Simulation summary

## Al2Se2S (I41md)
r2SCAN+rVV10 results
first-order pressure coefficient of the electronic gap: -78.8 meV/GPa
computed hydrostatic deformation potential of the gap (dE_g/dlnV): 2.38 eV
computed a$_V$ (lowest direct gap): 2.38 eV
bulk modulus B: 30.2 GPa

## Al2P4S13 (P-1)
r2SCAN+rVV10 results
first-order pressure coefficient of the electronic gap: -26.4 meV/GPa
computed hydrostatic deformation potential of the gap (dE_g/dlnV): 0.41 eV
computed a$_V$ (lowest direct gap): 0.51 eV
bulk modulus B: 15.4 GPa

## Mg$_8$V$_5$O$_{16}$ (No. 1)
r2SCAN+U results
first-order pressure coefficient of the electronic gap: -2.9 meV/GPa
computed hydrostatic deformation potential of the gap (dE_g/dlnV): 0.49 eV
computed a$_V$ (lowest direct gap): 0.43 eV
logarithmic volume derivative of the magnetic moment: 0.22
bulk modulus B: 166 GPa

## BaScBSe$_4$ (No. 11)
DFT-r2SCAN results
first-order pressure coefficient of the electronic gap: -8.4 meV/GPa
computed hydrostatic deformation potential of the gap (dE_g/dlnV): 0.36 eV
computed a$_V$ (lowest direct gap): -0.78 eV
bulk modulus B: 43.1 GPa

## MnSnO$_4$ (No. 109)
r2SCAN+U results
first-order pressure coefficient of the electronic gap: 33.5 meV/GPa
computed hydrostatic deformation potential of the gap (dE_g/dlnV): -7.21 eV
computed a$_V$ (lowest direct gap): -6.63 eV
logarithmic volume derivative of the magnetic moment: 0.62
bulk modulus B: 215 GPa

## β-Cu$_2$V$_2$O$_7$
DFT-r2SCAN results
first-order pressure coefficient of the electronic gap: -37.9 meV/GPa
computed hydrostatic deformation potential of the gap (dE_g/dlnV): 2.62 eV
computed a$_V$ (lowest direct gap): 2.78 eV
logarithmic volume derivative of the magnetic moment: -0.01
bulk modulus B: 69.1 GPa
observed: bulk modulus 53.9 GPa (single crystal, single-crystal X-ray diffraction in helium)

## Ba$_4$As$_2$S (No. 122)
r2SCAN+rVV10 results
first-order pressure coefficient of the electronic gap: -50.2 meV/GPa
computed hydrostatic deformation potential of the gap (dE_g/dlnV): 1.74 eV
computed a$_V$ (lowest direct gap): 1.53 eV
bulk modulus B: 34.7 GPa

## MgZn$_2$Se$_3$ (No. 9)
DFT-r2SCAN results
first-order pressure coefficient of the electronic gap: 73.2 meV/GPa
computed hydrostatic deformation potential of the gap (dE_g/dlnV): -4.35 eV
computed a$_V$ (lowest direct gap): -4.35 eV
bulk modulus B: 59.4 GPa

## IrF$_3$ (No. 167)
DFT-r2SCAN results
first-order pressure coefficient of the electronic gap: 40.9 meV/GPa
computed hydrostatic deformation potential of the gap (dE_g/dlnV): -2.74 eV
computed a$_V$ (lowest direct gap): -3.44 eV
bulk modulus B: 67.1 GPa

## Cd$_3$Zn$_2$TeSe$_4$ (No. 44)
r2SCAN+rVV10 results
first-order pressure coefficient of the electronic gap: 34.9 meV/GPa
computed hydrostatic deformation potential of the gap (dE_g/dlnV): -1.90 eV
computed a$_V$ (lowest direct gap): -1.92 eV
bulk modulus B: 54.6 GPa

## Na$_2$PtSe$_2$ (No. 36)
DFT-r2SCAN results
first-order pressure coefficient of the electronic gap: 10.4 meV/GPa
computed hydrostatic deformation potential of the gap (dE_g/dlnV): -0.36 eV
computed a$_V$ (lowest direct gap): -0.52 eV
bulk modulus B: 34.6 GPa

## C5H6FN3O3 (P21/m)
r2SCAN+rVV10 results
first-order pressure coefficient of the electronic gap: -82.7 meV/GPa
computed hydrostatic deformation potential of the gap (dE_g/dlnV): 1.21 eV
computed a$_V$ (lowest direct gap): 0.54 eV
bulk modulus B: 14.6 GPa